According to AM05, Ta3Ni4 [I4/mmm] has a calculated bandgap energy of 0.00 eV. At the r2SCAN+U level, Cs3RbPu2Br9 [C2/m] shows a calculated bandgap energy of 0.00 eV. At the HSE06 hybrid DFT level, SrSnO3 [C2/m] shows a calculated bandgap energy of 3.89 eV. As measured, SrSnO3 (Pnma) has an optical gap of 3.88 eV (298 K, direct allowed, undoped sample, UV-visible absorption). At the GW (G₀W₀@r2SCAN) level, In2Se5 [C2/m] shows a calculated bandgap energy of 1.65 eV. At the HSE06 hybrid DFT level, SrRuF6 [P-1] shows a calculated bandgap energy of 2.44 eV. According to HSE06 hybrid DFT, CdMnTe2 [Pmm2] (remark: not the ground state) has a calculated bandgap energy of 1.59 eV. Experiment gives CdMnTe2 (alloy, F-43m) a band gap of 2.1 eV (293 K, optical absorption edge). At the r2SCAN meta-GGA level, Na2Cr2As2H [I4/mmm] shows a calculated bandgap energy of 0.00 eV. According to HSE06 hybrid DFT, Pb3O2I2 [Pnma] has a calculated bandgap energy of 2.90 eV. According to HSE06 hybrid DFT, ordered TlCd0.5Zn0.5F3 [P4/mmm] has a calculated bandgap energy of 5.09 eV. At the MS0 level, MoGe2 [P6_222] shows a calculated bandgap energy of 0.00 eV. When MoGe2 (phase not stated) is measured, the band gap is 0 eV (metallic, no gap). According to SG4, YPtAuAg [F222] has a calculated bandgap energy of 0.00 eV. According to r2SCAN+rVV10, Cs2AuZnO [P2_1/m] has a calculated bandgap energy of 0.00 eV. At the GW (G₀W₀@HSE06) level, H2HgF4 [C2/m] (at 6 GPa) shows a calculated bandgap energy of 6.14 eV. According to HSE06 hybrid DFT, Y7FeCl12 [R-3] has a calculated bandgap energy of 0.55 eV. According to MS0, LuMn2Sn2 [I4/mmm] (remark: not the ground state) has a calculated bandgap energy of 0.00 eV. At the DD-RSH-CAM level, YHCl2 [P6_3/mmc] (+1% uniaxial strain along [1-100], other dimensions held) shows a calculated bandgap energy of 6.58 eV. According to r2SCAN meta-GGA, Sr6Au2N [P2_1/c] has a calculated bandgap energy of 0.00 eV. According to HSE06 hybrid DFT, SrGd11Cu3ThO24 [P1] has a calculated bandgap energy of 2.43 eV. According to HSE06 hybrid DFT, CaZnOS [Pnma] has a calculated bandgap energy of 3.94 eV. In the lab, CaZnOS (hexagonal, P63mc) shows a band gap of 3.7 eV. At the HSE06 hybrid DFT level, cubic SrTiO3 [Pm-3m] (+1.2% biaxial strain in the (111) plane) shows a calculated bandgap energy of 3.24 eV. In the lab, unstrained SrTiO3 (perovskite, Pm-3m) shows a band gap of 3.26 eV. At the GGA-PBEsol level, Ca2In4S7O [R3m] shows a calculated bandgap energy of 1.22 eV. According to r2SCAN meta-GGA, Cu2NbGe [P4/mmm] has a calculated bandgap energy of 0.00 eV. According to HSE06 hybrid DFT, Sr2Ti6O11N2 [Cm] has a calculated bandgap energy of 3.09 eV. According to HSE06 hybrid DFT, ZnCrO(AsO4) [Pnma] has a calculated bandgap energy of 3.47 eV.